Simulation summary

| Formula | Space group | Method | a-axis CTE at 300 K [ppm/°C] | Thermal expansion coefficient along the b axis at 300 K [ppm/°C] | Axial thermal expansivity αc at 300 K [ppm/°C] | expt. |
|---|---|---|---|---|---|---|
| dolomite-type SrSn(BO3)2 | R-3 | r2SCAN meta-GGA | 3.3 | 3.3 | 6.8 | - |
| monoclinic ZnWO4 | - | r2SCAN meta-GGA | 9.9 | 10.7 | 5.6 | linear thermal expansion coefficient = 8 10⁻⁶/K (powder, along a, 300 K, synchrotron and neutron diffraction) |